DFT results

Formula & Symmetry & System & Method & Remark & Refr. index & Optical birefringence & observed \\
\hline
ordered Sn$_{0.5}$Ge$_{0.5}$Se & P2$_{1}$3 & - & r²SCANh, of the electrons alone, at long wavelengths & - & 3.321 & 0.000 & - \\
rock salt ClLi & Fm-3m & - & BLYP & of the electrons alone, at long wavelengths & 1.68 & 0.000 & refractive index 1.662 (at 589.3 nm, immersion method) \\
antifluorite Mg$_{2}$Sn & - & on the r2SCAN+rVV10 structure & r²SCAN & of the electrons alone, at long wavelengths & 3.88 & 0.000 & refractive index 4.2 (at 550 nm, approximate value) \\